## ordered Na1.5Li1.5Sb in P-4m2, No. 115
HSE06 with spin-orbit coupling results
theoretical Eg: 1.03 eV

## Gd7RuI12 in R-3
r2SCAN+rVV10 results
theoretical Eg: 0.24 eV

## 9R perovskite barium metasilicate, ε_[1-100] = -1.5%, uniaxial
r2SCAN meta-GGA results
theoretical Eg: 4.44 eV

## Ti5MoN6 in C2/m
HSE06 hybrid DFT results
theoretical Eg: 0.00 eV

## MoV2TaO6 in R3, No. 146, 5 GPa
HSE06 hybrid DFT results
remark: doubtful
theoretical Eg: 1.69 eV

## NpLa2Na3Te6 in C2/m, No. 12
r2SCAN+rVV10 results
theoretical Eg: 1.25 eV

## Ir2Ti in Cmcm, No. 63
HSE06 hybrid DFT results
theoretical Eg: 0.00 eV

## Bi4F15 in R-3c, No. 167
HSE06 hybrid DFT results
theoretical Eg: 0.00 eV

## metacinnabar (mercury(II) sulfide), ε_[111] = -3.6%, uniaxial
r2SCAN meta-GGA results
theoretical Eg: 0.00 eV
measured: HgS (F-43m): optical gap = 0.54 eV (film, absorption edge from transmission and reflection)

## SnBiTe2 in Cmcm, No. 63
HSE06 hybrid DFT results
theoretical Eg: 0.00 eV

## Ni2Cu2In5Bi in P3m1, on the lattice of Ni2Ag2In5Bi
HSE06 hybrid DFT results
theoretical Eg: 0.00 eV

## Sn2LaKO6 in P4/mmm, No. 123
HSE06@PBE results
theoretical Eg: 3.15 eV

## YMnFeSi2 in I-4m2
HSE06 hybrid DFT results
theoretical Eg: 0.00 eV

## Pb3As2Se6 in P-3
r2SCAN+rVV10 results
theoretical Eg: 0.82 eV

## ZrRh5Al4 in P4/mmm, (101) surface, 8.7 Å film
r2SCAN+SOC results
theoretical Eg: 0.00 eV

## CrLi4SbO6 in C2, No. 5
HSE06 hybrid DFT results
theoretical Eg: 4.94 eV